DFT results

Q: What does PET-OMAD-S (machine-learned potential) give for a PbCdSnTe3(010) slab [Imm2, #44] (film thickness 9.4 Å)?
A: The surface energy is 0.22 J m-2.

Task: estimate the HSEsol result for titanyl sulfate (TiO(SO4)) [Pnma, #62].
Answer: atomic volume 13.4 A^3/atom
Experimentally, it has a volume of 12.95 Å³/atom (298 K, diffraction).

Task: estimate the DFT-LDA result for monoclinic chromium(III) chloride.
Answer: E_form -1.27 eV per atom
In experiments on CrCl3 (C2/m), the formation enthalpy is -570.3 kJ/mol (monoclinic, 298 K).

Task: estimate the r2SCAN meta-GGA result for SrHgCd [P-6m2].
Answer: number of 5d electrons per mercury atom in filled states 10, occupied Hg 5d band centre relative to EF -7.49 eV, number of 4d electrons per cadmium atom in filled states 10 and occupied Cd 4d band centre relative to EF -9.17 eV

Q: What does r2SCAN meta-GGA give for Ti3Ni4Al [P4/mmm]?
A: The 3d-projected local density of states at the Fermi level per eV per titanium atom is 1.39, the 3d-projected local density of states at the Fermi level per eV per nickel atom is 0.68 and the 3p-projected local density of states at the Fermi level per eV per aluminum atom is 0.33.

Task: estimate the r2SCAN+rVV10 result for C5H12O4 [I-4, #82].
Answer: energy above the hull (EAH) 160 meV per atom, cohesive energy of the solid 4.22 eV per atom and theoretical density 1.50 g/cm^3

Task: estimate the r2SCAN meta-GGA result for YSc2MgRh4 [R-3m, #166].
Answer: atomic volume 16.9 A^3/atom

Q: What does r2SCAN meta-GGA give for Zn2TaN3 [Cmc21] (at 300 K)?
A: The median free path ℓ of the phonons that carry heat is 120 nm, the v_median of heat-carrying phonons is 2.6 km s⁻¹ and the median heat-carrier lifetime is 41 ps.